DFT results

formula; symmetry; system; theory; result; measured
α-gallia; No. 167; -; HSE; "calculated smallest valence-to-conduction band separation at the same k-point 4.87 eV; calculated band-gap energy (incl. SOC) 4.63 eV"; smallest direct gap 5.32 eV (corundum), band gap 5.1 eV (α, corundum)
C₉H₁₀Br₂O; No. 2; -; HSE; calculated band gap 4.02 eV; -
La2Sc3Sn4; P21/c; -; r²SCAN; N(E_F) including spin-orbit coupling 0.60 per eV per atom; -
LaMnOSe₂; No. 12; -; r²SCAN; density 6.25 g/cm3; -
NbFeIrNi; Pmmm; -1.5% biaxial strain in the (001) plane; TPSS; calculated band gap 0.00 eV; -
Ag2AuSiSe4; I-42m; -; r2SCAN+rVV10; "colour parameter L* 57; redness (a*) -6; CIELAB b* (+ yellow, − blue) 0.00; chroma C* 6"; -
SrO2; Immm; -; HSE; maximum first-shell O–neighbour separation r_max 1.480 Å; -
ordered Mg₀.₇₅Zn₀.₂₅O; No. 47; aluminum on the zinc site (AlZn); r2SCAN with HSE06 band edges; "(+/0) thermodynamic transition level above the valence band edge 4.85 eV; (+/0) thermodynamic transition level below the conduction band edge 0.03 eV"; -
LiIn₂S₃Br; No. 166; -; r²SCAN; volume per atom 23.1 Å³/atom; -
Na₆Ge₂S₇; No. 15; n-type conduction; r2SCAN + spin-orbit coupling; "Seebeck coefficient at 900 K and a carrier concentration of 1e+18 cm⁻³ -549 uV/K; Seebeck coefficient at 900 K and a carrier concentration of 1e+19 cm⁻³ -353 uV/K; Seebeck coefficient at 900 K and a carrier concentration of 1e+20 cm⁻³ -168 uV/K"; -
C6H10Cl2CuN14; P21/c; -; r2SCAN+rVV10; volume per atom 10.7 Å³/atom; volume 11.42 Å³/atom (293 K, diffraction)
CaCu₄P₂; No. 14; (111) surface plane; r²SCAN; specific surface energy 0.94 J m-2; -
HfMoO₄; No. 12; -; r2SCAN+U and HSE06; "ν of the strongest IR band 345 cm-1; integrated intensity of the strongest infrared absorption band 2241 km/mol; IR intensity summed over all modes 8541 km/mol; ω_LO,max 763 cm-1"; -
Sr₄V₂O₉; No. 165; -; HSE; calculated smallest valence-to-conduction band separation at the same k-point 3.52 eV; -
SrMgPd₂Ga₂; No. 164; -; r²SCAN; "shear modulus of elasticity 30.0 GPa; Young's modulus 78.7 GPa; Poisson's ratio (μ) 0.31; density 6.28 g/cm3; bulk modulus 66.7 GPa; Ranganathan–Ostoja-Starzewski anisotropy index 1.1"; -
NiAl(110)/ZrS₂ monolayer contact; -; -; r2SCAN+rVV10; "W_ad (unrelaxed) 0.897 J m-2; interfacial separation d_int 2.244 Å; contact work function 4.904 eV; change in E_vac after adding the 2D layer 0.273 eV"; -